Calculations on RhSbSe (P213) with r2SCAN yield an isochoric heat capacity (50 K) of 16.8 J/(mol K), an isochoric heat capacity (100 K) of 45.3 J/(mol K), an isochoric heat capacity (200 K) of 65.1 J/(mol K), an isochoric heat capacity (298 K) of 70.2 J/(mol K), an isochoric heat capacity (600 K) of 73.8 J/(mol K) and an isochoric heat capacity (1000 K) of 74.4 J/(mol K).
With r2SCAN, we obtain for K2C2O4·H2O (C2/c) an isochoric heat capacity (50 K) of 51 J/(mol K), an isochoric heat capacity (100 K) of 99 J/(mol K), an isochoric heat capacity (200 K) of 141 J/(mol K), an isochoric heat capacity (298 K) of 167 J/(mol K), an isochoric heat capacity (600 K) of 213 J/(mol K) and an isochoric heat capacity (1000 K) of 240 J/(mol K).
Calculations on Sc2CuSi2 (C2/m) with r2SCAN yield an energy above hull of 21 meV/atom, a cohesive energy of 5.00 eV/atom, a states at Fermi level of 0.55 per eV per atom, an unenhanced Sommerfeld coefficient of 6.55 mJ/(mol K²) and a density of 4.21 g/cm³.
Calculations on Ca3RhZn (Pmmn) with r2SCAN yield an energy above hull of 36 meV/atom, a cohesive energy of 2.95 eV/atom, a states at Fermi level of 0.51 per eV per atom, an unenhanced Sommerfeld coefficient of 6.00 mJ/(mol K²) and a density of 3.62 g/cm³.
With r2SCAN, we obtain for Y6P3TeSe2 (C2/m) an energy above hull of 18 meV/atom, a cohesive energy of 5.47 eV/atom, a states at Fermi level of 0.35 per eV per atom, an unenhanced Sommerfeld coefficient of 9.8 mJ/(mol K²), a density of 5.19 g/cm³ and a formation energy with spin-orbit coupling of -1.952 eV/atom.
With r2SCAN, we obtain for MgNiPd2 (P4/mmm) an energy above hull of 94 meV/atom, a cohesive energy of 3.99 eV/atom, a states at Fermi level of 0.42 per eV per atom, an unenhanced Sommerfeld coefficient of 4.00 mJ/(mol K²) and a density of 8.76 g/cm³.
Calculations on Cr8Co (I4/mmm) with PBEsol+DMFT yield an electronic heat capacity coefficient γ of 49.581 mJ/(mol K²).
With r2SCAN, we obtain for Co2GeSi (P21) an energy above hull of 70 meV/atom, a cohesive energy of 4.72 eV/atom, a states at Fermi level of 0.19 per eV per atom, an unenhanced Sommerfeld coefficient of 1.76 mJ/(mol K²) and a density of 8.06 g/cm³.
With PBEsol+DMFT, we obtain for SrRh4P3 (P4/mmm) an electronic heat capacity coefficient γ of 6.328 mJ/(mol K²).
With r2SCAN, we obtain for CaMgPt2Ga2 (P-3m1) an energy above hull of 0.0 meV/atom, a cohesive energy of 4.36 eV/atom, a states at Fermi level of 0.41 per eV per atom, an unenhanced Sommerfeld coefficient of 5.88 mJ/(mol K²), a density of 8.71 g/cm³ and a formation energy with spin-orbit coupling of -0.863 eV/atom.
Calculations on Ti6O (P-31m) (+3.6% uniaxial strain along [0001], other dimensions held) with PBEsol+DMFT yield an electronic heat capacity coefficient γ of 15.743 mJ/(mol K²).
With r2SCAN, we obtain for YPtSn2 (P4/nmm) an energy above hull of 85 meV/atom, a cohesive energy of 4.88 eV/atom, a states at Fermi level of 0.29 per eV per atom, an unenhanced Sommerfeld coefficient of 2.72 mJ/(mol K²), a density of 9.23 g/cm³ and a formation energy with spin-orbit coupling of -0.786 eV/atom.
Calculations on LuAuGe (P63mc) with r2SCAN yield an energy above hull of 0.0 meV/atom, a cohesive energy of 4.70 eV/atom, a states at Fermi level of 0.11 per eV per atom, an unenhanced Sommerfeld coefficient of 0.75 mJ/(mol K²), a density of 12.35 g/cm³ and a formation energy with spin-orbit coupling of -0.844 eV/atom. When LuAuGe (P63mc) is measured, the Sommerfeld coefficient is 0.741 mJ/(mol K²) (from the low-temperature heat capacity, on a single crystal).
With r2SCAN, we obtain for CsSr(N3)3 (C2/c) a vibrational entropy (50 K) of 37 J/(mol K), a vibrational entropy (100 K) of 103 J/(mol K), a vibrational entropy (200 K) of 206 J/(mol K), a vibrational entropy (298 K) of 277 J/(mol K), a vibrational entropy (600 K) of 425 J/(mol K) and a vibrational entropy (1000 K) of 547 J/(mol K).
With r2SCAN, we obtain for Cu10Sn3 (P63/m) an energy above hull of 31 meV/atom, a cohesive energy of 3.72 eV/atom, a states at Fermi level of 0.22 per eV per atom, an unenhanced Sommerfeld coefficient of 6.6 mJ/(mol K²), a density of 9.13 g/cm³ and a formation energy with spin-orbit coupling of 0.033 eV/atom. In the lab, Cu10Sn3 (ζ-bronze, P63) shows a density of 8.95 g/cm³ (directly measured density).
With r2SCAN, we obtain for Zr5Sb4 (P63/mcm) a heat capacity at constant pressure at 300 K of 223.2 J/(mol K), a specific heat at 300 K of 0.237 J/(g K) and an electrons part of heat capacity of 3.6 J/(mol K).
With r2SCAN, we obtain for Ba2MgB6O12 (R-3) a vibrational entropy (50 K) of 25 J/(mol K), a vibrational entropy (100 K) of 92 J/(mol K), a vibrational entropy (200 K) of 225 J/(mol K), a vibrational entropy (298 K) of 334 J/(mol K), a vibrational entropy (600 K) of 594 J/(mol K) and a vibrational entropy (1000 K) of 827 J/(mol K).
With PBEsol, we obtain for LuTlS2 (R-3m) an entropy at 298.15 K of 160.96 J/(mol K).
Calculations on La6Ga2Sn (Immm) with r2SCAN yield an energy above hull of 55 meV/atom, a cohesive energy of 4.15 eV/atom, a states at Fermi level of 0.80 per eV per atom, an unenhanced Sommerfeld coefficient of 17.01 mJ/(mol K²), a density of 6.18 g/cm³ and a formation energy with spin-orbit coupling of -0.538 eV/atom.
With r2SCAN, we obtain for SrMg2Bi2 (P-3m1) a lowest optical phonon at the zone centre (negative if imaginary) of 56.46 cm⁻¹, a mean linear thermal expansion coefficient at 300 K of 14.76 10⁻⁶/K, a thermal expansion coefficient across the c axis at 300 K of 13.53 10⁻⁶/K, a thermal expansion coefficient along the c axis at 300 K of 17.22 10⁻⁶/K, a mean Grüneisen parameter at 300 K of 1.319 and a heat capacity at constant pressure at 300 K of 121.90 J/(mol K).
Calculations on ZrSn2 (Fddd) with r2SCAN yield an energy above hull of 0.0 meV/atom, a cohesive energy of 4.51 eV/atom, a states at Fermi level of 0.34 per eV per atom, an unenhanced Sommerfeld coefficient of 2.37 mJ/(mol K²), a density of 7.98 g/cm³ and a formation energy with spin-orbit coupling of -0.435 eV/atom.
With r2SCAN+rVV10, we obtain for Tl2Sr3I8 (C2/m) an isochoric heat capacity (50 K) of 231 J/(mol K), an isochoric heat capacity (100 K) of 294 J/(mol K), an isochoric heat capacity (200 K) of 316 J/(mol K), an isochoric heat capacity (298 K) of 320 J/(mol K), an isochoric heat capacity (600 K) of 324 J/(mol K) and an isochoric heat capacity (1000 K) of 324 J/(mol K).
Calculations on La2PtAuGe4 (Amm2) with r2SCAN yield an energy above hull of 11 meV/atom, a cohesive energy of 4.92 eV/atom, a states at Fermi level of 0.35 per eV per atom, an unenhanced Sommerfeld coefficient of 6.56 mJ/(mol K²), a density of 9.18 g/cm³ and a formation energy with spin-orbit coupling of -0.866 eV/atom.
Calculations on stoichiometric PtIn2 with r2SCAN yield a volume change on forming from the elements of -3.24 %, a heat of formation of -176.1 kJ/mol and an energy above competing phases of -14.4 kJ/mol.
With PBEsol+DMFT, we obtain for CaFeSb2 (P4/nmm) (at 1 GPa) an electronic heat capacity coefficient γ of 11.792 mJ/(mol K²).
Calculations on Er4Ir7Ge6 (Im-3m) with r2SCAN yield an isochoric heat capacity (50 K) of 139 J/(mol K), an isochoric heat capacity (100 K) of 289 J/(mol K), an isochoric heat capacity (200 K) of 381 J/(mol K), an isochoric heat capacity (298 K) of 403 J/(mol K), an isochoric heat capacity (600 K) of 418 J/(mol K) and an isochoric heat capacity (1000 K) of 422 J/(mol K).
Calculations on Ca2Pt4Al3Ge (P-4m2) with r2SCAN yield an energy above hull of 43 meV/atom, a cohesive energy of 5.18 eV/atom, a states at Fermi level of 0.51 per eV per atom, an unenhanced Sommerfeld coefficient of 12.1 mJ/(mol K²), a density of 9.03 g/cm³ and a formation energy with spin-orbit coupling of -1.008 eV/atom.
With r2SCAN, we obtain for Hf2Co12P7 (P-6) an energy above hull of 0.0 meV/atom, a cohesive energy of 5.14 eV/atom, a states at Fermi level of 0.29 per eV per atom, an unenhanced Sommerfeld coefficient of 14.3 mJ/(mol K²), a density of 8.94 g/cm³ and a formation energy with spin-orbit coupling of -0.700 eV/atom.
Calculations on CaCu5-type LaNi5 with PBEsol+DMFT yield an electronic heat capacity coefficient γ of 40.740 mJ/(mol K²). When it is measured, the Sommerfeld coefficient is 36.48 mJ/(mol K²) (from data at 1-5 K, heat capacity).
With r2SCAN, we obtain for YAgZn4 (F-43m) an energy above hull of 112 meV/atom, a cohesive energy of 2.35 eV/atom, a states at Fermi level of 0.50 per eV per atom, an unenhanced Sommerfeld coefficient of 7.02 mJ/(mol K²) and a density of 7.42 g/cm³.
Calculations on V5S8 (C2/m) (+0.5% biaxial strain in the (100) plane) with PBEsol+DMFT yield an electronic heat capacity coefficient γ of 70.41 mJ/(mol K²).
With r2SCAN, we obtain for Zr3NbAl2C2 (P3m1) an energy above hull of 66 meV/atom, a cohesive energy of 6.44 eV/atom, a states at Fermi level of 0.37 per eV per atom, an unenhanced Sommerfeld coefficient of 6.96 mJ/(mol K²) and a density of 5.57 g/cm³.